Simulation summary

We ran GGA-PBEsol on alpha-B [R-3m] and found that its lowest optical phonon at the zone centre (negative if imaginary) is 489.3 cm⁻¹, its mean electronic relative permittivity is 9.515, its long-wavelength refractive index (mean over directions) is 3.085 and its birefringence (extraordinary less ordinary index) is -0.443. Experimentally, B (beta-rhombohedral, R-3m) has an electronic permittivity of 8.4 (polycrystal, short-wavelength side of the 21 um absorption band). Experimentally, B (phase not stated) has a refractive index of 3.38 (polycrystal, at 650 nm, about 1000 ppm impurities, mainly carbon).
When GaPt12Zr3 [P4/mmm, #123] is calculated with r²SCAN, the interband ε2 (3 eV) is 25 and the interband ε2 (5 eV) is 9.4.
When BaVO(H2PO4)(PO4)·H2O [P2_1/c, #14] is calculated with r2SCAN+U, the shear modulus is 35 GPa and the Young's modulus is 88 GPa.
We ran r²SCAN on amorphous Si0.84Al0.16O0.61N0.87 (remark: a learned potential made the glass) and found that its static dielectric constant is 7.39.
We ran r²SCAN on the Pd2TbSi2(001) surface [I4/mmm, #139] (top layer Tb, then Si and, on the other side, top layer Si, then 2 Pd) and found that its mean surface energy is 1.79 J/m² and its mean tensile surface stress averaged over directions is 0.2 N/m.
We ran r²SCAN on TiRhZn [P-3m1] and found that its wavelength (dip in reflectance) is 440 nm and its reflectance (dip in reflectance) is 46 %.
When electrons in TiYO3F [C2/m, #12] is calculated with r2SCAN+SOC (remark: The electrons are so heavy that they may hop rather than move in bands, which the calculation assumes), the highest power factor over relaxation time (300 K) is 11 ×10¹⁰ W/(m K² s), the highest power factor over relaxation time (600 K) is 15 ×10¹⁰ W/(m K² s) and the highest power factor over relaxation time (900 K) is 17 ×10¹⁰ W/(m K² s).
We ran r2SCAN with HSE06 band edges on Al at the Sb position in antimony trioxide [Pccn, #56] (remark: further charges may be stable) and found that its transition level above valence band (0/-2) is 2.67 eV and its transition level below conduction band (0/-2) is 0.52 eV.
When Nb2TaC3 [P4/nmm, #129] is calculated with GGA-PBEsol, the lowest optical phonon at the zone centre (negative if imaginary) is 95.58 cm⁻¹, the resistivity from phonons at 300 K (in the basal plane) is 15.16 μΩ cm, the resistivity from phonons at 300 K (along c) is 31.67 μΩ cm, the electron-phonon coupling constant λ is 0.650 and the electrons' mean free path at 300 K is 5.158 nm.
We ran r²SCAN on Pd4TaTi [P4/mmm, #123] and found that its interband ε2 (0.5 eV) is 28, its interband ε2 (0.75 eV) is 23, its interband ε2 (1 eV) is 18, its interband ε2 (1.25 eV) is 12, its interband ε2 (1.5 eV) is 11 and its interband ε2 (2 eV) is 18.
We ran GGA-PBE on molybdenum antimonide [Im-3m, #229] and found that its longitudinal speed of sound is 4.63 km/s, its transverse speed of sound is 2.52 km/s and its Debye temperature is 296 K. As measured, Mo3Sb7 (Im-3m) has a Debye temperature of 283 K (polycrystal, calorimetric, relaxation calorimetry).
We ran r²SCAN on Sc4YAs5 [Immm, #71] and found that its interband ε2 (0.5 eV) is 2.9, its interband ε2 (0.75 eV) is 0.52, its interband ε2 (1 eV) is 3.7, its interband ε2 (1.25 eV) is 15, its interband ε2 (1.5 eV) is 16 and its interband ε2 (2 eV) is 14.
When Sr2Ir2Ga2B [C2/m] is calculated with r²SCAN, the unscreened plasma energy of free electrons is 3.19 eV, the least unscreened plasma energy over polarisations is 2.39 eV, the lowest plasmon is 13.84 eV, the sunlight absorbed by an opaque piece is 53 %, the daylight through a 10 nm film is 36 % and the width of hyperbolic range is 0.00 eV.
When Pd4Ba3Si4 [Immm, #71] is calculated with r²SCAN, the elastic constant (C11) is 115 GPa, the elastic constant (C12) is 50.6 GPa, the elastic constant (C13) is 58.9 GPa, the elastic constant (C22) is 105 GPa, the elastic constant (C23) is 57.8 GPa and the elastic constant (C33) is 119 GPa.
We ran r²SCAN on the (10-10) surface of ZrV6P4 [P-6m2] (ending in V over 2 V) and found that its work function is 4.2 eV.
We ran r2SCAN+rVV10 on Pb9O4Br10 [P4/n, #85] and found that its distance to the next valence band is 0.00 eV.